Computed values

DFT-PBEsol gives NaCl-type SrO (+0.75% biaxial strain in the (001) plane) a mean atomic volume of 17.0 Å³ per atom. Experiment gives unstrained SrO (Fm-3m) a volume of 17.18 Å³/atom (diffraction).

DFT-r2SCAN predicts that intermetallic Sc6IrAlSn (P-6) has a mass per unit volume of 5.09 g cm⁻³, a cohesive energy of 4.85 eV atom⁻¹ and a DOS(EF) of 0.671 per eV per atom.

r2SCAN+rVV10 predicts that t-SnBaF4 has a maximum zone-center phonon frequency without the nonanalytic correction of 457 1/cm, a Raman shift of the strongest line from 120 to 400 cm⁻¹ of 147 1/cm, a Raman efficiency of the most intense line between 120 and 400 cm⁻¹ of 60.1 10⁻⁹ per cm and steradian, a differential Raman cross-section per unit volume summed over all non-LO lines between 120 and 400 cm⁻¹ of 95.2 10⁻⁹ per cm and steradian and a fraction of the full spectrum's integrated Raman intensity due to the strongest line from 120 to 400 cm⁻¹ of 20 %. Experiment gives it a highest zone-centre phonon of 467 cm⁻¹ (powder, Raman at ambient pressure).

r2SCAN+U predicts that Mn2ScRuO6 (R3) has a mass per unit volume of 5.24 g cm⁻³ and an energy relative to the most stable decomposition products of 71 meV atom⁻¹.

PET-OMAD-S (machine-learned potential) predicts that Ge5Si (P3m1) (+0.75% biaxial strain in the (11-20) plane) has a mean atomic volume of 22.5 Å³ per atom.

DFT-r2SCAN predicts that CuNa3OTe (I4mm) has a calculated band gap of 1.58 eV.

HSE06@PBE gives rutile SnO2 (P42/mnm) a calculated band gap of 2.70 eV. Experimentally, SnO2 (P42/mnm) has a band gap of 3.6 eV (tetragonal).

DFT-r2SCAN gives ZrHfSeS5 (Pm) (remark: or more) a heaviest principal electron mass of 50 mₑ.

DFT-r2SCAN gives LiPd2GaO6 (lithium palladium gallium oxide) (C2/c) a mass per unit volume of 5.47 g cm⁻³ and a cohesive energy of 4.11 eV atom⁻¹.

r2SCAN+rVV10 gives Cs2NiI4 (P21/m) a formation energy per atom of -1.15 eV atom⁻¹.

RPBE gives the (10-10) surface of α-MnAs (P63/mmc) a DFT (RPBE) adsorption energy for H* of -0.11 eV.

DD-r2SCANH with spin-orbit coupling predicts that AlRbSiTe4 (I222) has an excess of the smallest direct bandgap over the fundamental bandgap at the DD-r2SCANH level of 0.00 eV.

GFN1-xTB (tight binding) predicts that InP (indium phosphide) (-2.4% uniaxial strain along [111]) has a strain energy per atom of 4.057 meV atom⁻¹ and an axial stress under uniaxial loading (tensile positive) of -2.037 GPa.

DFT-r2SCAN gives rock-salt LaTe (Fm-3m) (-4.5% biaxial strain in the (111) plane) a density of electronic states g(E) within roughly 0.2 eV on either side of the Fermi level of 0.594 states/eV per atom, an average electron speed at the Fermi level of 7.046 10⁵ m/s, a strain energy per atom of 19.98 meV atom⁻¹ and an average in-plane stress (tensile positive) of -2.200 GPa.

r2SCAN+U+rVV10 gives Mn2O3 (manganese oxide) (C2/m) a mean atomic volume of 10.6 Å³ per atom. Measurements on Mn2O3 (Ia-3) find a volume of 10.48 Å³/atom (diffraction).

PBE+D3(BJ) gives TiSnSe4 (titanium tin selenide) (P3m1) (+0.75% uniaxial strain along [0001]) a lowest zone-center optical phonon frequency (negative if imaginary) of 21.40 1/cm.

r2SCAN, for the best-conducting or the mean polarisation gives intermetallic CaMg2Sn2 (I4/mmm) a lowest plasmon energy ħω_p (highest-conductivity or averaged polarization) of 12.52 eV.

DFT-r2SCAN gives Cr2SnS4 (chromium tin sulfide) (P2/m) a formation energy per atom of -0.83 eV atom⁻¹.

DFT-PBEsol predicts that LaRuSi3 (I4mm) has a mean atomic volume of 17.7 Å³ per atom.

DFT (LDA) predicts that RbSO2F (P21/m) (-1% biaxial strain in the (001) plane) has a directionally averaged hole effective mass (harmonic mean) of 3.416 mₑ.

DFT (LDA) predicts that Mo2S3Se (P3m1) has a calculated Eg^dir of 1.408 eV.

PET-OMAD-S+D3(BJ) (machine-learned potential) gives mercury on the gallium site in In2GaAlAs4 (indium gallium aluminum arsenide) (R3m) (1 in 4) a substitution energy E_sub of 1.12 eV.

DFT-HSE06 gives alpha-FeBiO3 a maximum atomic magnetic moment μ_max of 3.93 Bohr magnetons, a magnetization of 0.00 T and an E(lowest non-FM order) − E(FM) of -188 meV per magnetic atom. In the lab, it shows an ordered moment of 3.9 μB (for Fe, give or take 0.2, including the spin that spreads onto neighbouring oxygen, at 5 K, by inelastic neutron scattering, on a single crystal). In the lab, FeBiO3 (R3c) shows a saturation magnetisation of 0.0146 T (nanostructure, 300 K, weak ferromagnetism, nanocrystalline film, from hysteresis loop).

DFT-PBEsol predicts that cubic ZrC has a mean atomic volume of 12.7 Å³ per atom. As measured, it has a volume of 12.98 Å³/atom (298 K, diffraction).